compound; space group; case; theory; remark; result; experiment
Na2BiFeO4; P2/m; -; CAM-B3LYP; -; magnetization M 0.00 μB/atom; -
Pd4SiSb; Pnma; -; r2SCANh; -; theoretical band-gap energy 0.00 eV; -
NbP2O7; P2_1; -; DFT (r2SCAN); -; magnetisation μ0M 0.083 T; -
junction between LaAl0.25Lu0.75O3 and KTa0.5Nb0.5O3, coherently strained to (001)-oriented BaTiO3; -; -; a dielectric-dependent hybrid+SOC; this method failed a lab check: barrier for electrons; conduction band offset ΔEc (positive if lower in the first layer) -3.536 eV; -
LiCdPdF6; P42nm; -; hybrid DFT (HSE06); -; maximum magnitude of the atomic-sphere moment μ(Pd) 0.62 Bohr magnetons; -
MgTeO4; P2/c; aluminum dopant on a magnesium site; r2SCAN with HSE06 band edges; further charges may be stable; "unpaired-electron count n_unp at a net charge of +1 0.00; unpaired-electron count n_unp at a net charge of 0 1"; -
rock-salt LiBr; Fm-3m; -; SCAN; -; theoretical band-gap energy 5.89 eV; band gap 7.6 eV
ZnSc2O4; Fd-3m; scandium-on-zinc antisite, in the growth that favours it most; r2SCAN with HSE06 band edges; further charges may be stable; midgap formation energy -0.50 eV; -
Rb2KMoF6; Fm-3m; -; r2SCAN+U shifted to the HSE06 gap; -; "lowest photon energy with direct absorption coefficient α_dir ≥ 10 μm⁻¹ 8.08 eV; direct optical absorption coefficient α at λ = 589 nm 0.00 per μm; ideal solar cell efficiency for a 0.5 μm thick absorber with direct absorption only 0.0 %"; -
MnAu4Zn3; P4/mmm; -; DFT (r2SCAN); -; "slope of ln(magnetic moment) vs. ln(volume) 0.31; inverse volume compressibility 131 GPa"; -
Cl as an interstitial at the interface of NiSi2(111) on Si(111), type B; -; 0.49×10¹⁴ per cm²; DFT (r2SCAN); "another sort of site lies lower; an idealized interface; this method failed its lab check"; "interface segregation energy E_seg with respect to bulk Si -0.89 eV; impurity segregation energy (interface minus bulk NiSi2) -3.79 eV; change in electron barrier height upon doping -0.15 eV"; -
BaBiSb; P2_1/m; -; r2SCAN+rVV10; -; bulk modulus B0 32 GPa; -